Measured properties

Measurements on C3HCl2 (P21/c, Z = 4, 150 K, diffraction) yield a unit-cell volume of 375.2 Å³. Measurements on Rb2CO3 (α, P63/mmc, 12 atoms per cell, 873 K) yield a unit-cell volume of 237.2 Å³. Measurements on YbPt3 (Pm-3m, 4 atoms per cell, diffraction) yield a unit-cell volume of 65.55 Å³. Measurements on CaCO3 (Ama2, Z = 4, 293 K, diffraction) yield a unit-cell volume of 250.2 Å³.